According to r2SCAN+rVV10, BiCuBr (R-3m) has an atomic volume of 27.8 Å^3/atom.
At the r2SCAN meta-GGA level, tetragonal BeCuLi (#129) shows an atomic volume of 12.2 Å^3/atom.
At the DFT (PBE) level, B1 NaCl shows an atomic volume of 23.1 Å^3/atom. Experiment gives it a volume of 21.99 Å³/atom (293 K, diffraction).
At the r2SCAN meta-GGA level, rhombohedral MnCN2 (#166) shows an atomic volume of 11.4 Å^3/atom.
According to r2SCANh, vacancy-ordered double perovskite Rb2TeCl6 has an atomic volume of 30.4 Å^3/atom. As measured, Rb2TeCl6 (Fm-3m) has a volume of 29.77 Å³/atom (diffraction).
According to r2SCAN meta-GGA, RbAlF4 (P-62m) has an atomic volume of 14.6 Å^3/atom. In the lab, RbAlF4 (P4/mbm) shows a volume of 13.74 Å³/atom (diffraction).
At the DFT (PBEsol) level, hcp Cd (#194) shows an atomic volume of 21.1 Å^3/atom. As measured, it has a volume of 21.59 Å³/atom (diffraction).
According to rev-vdW-DF2, orthorhombic YSr2H7 (#71) has an atomic volume of 12.8 Å^3/atom.
At the r2SCAN+rVV10 level, monoclinic YRb2CsBr6 (#4) shows an atomic volume of 39.1 Å^3/atom.
At the rVV10 level, orthorhombic PtIrMoW (#25) shows an atomic volume of 15.7 Å^3/atom.
At the r2SCAN meta-GGA level, rock-salt LaS ((001)-plane biaxial strain: +1%) shows an atomic volume of 26.0 Å^3/atom. As measured, unstrained LaS (Fm-3m) has a volume of 24.24 Å³/atom (diffraction).
At the r2SCAN meta-GGA level, YNiGa (Pnma) shows an atomic volume of 17.8 Å^3/atom.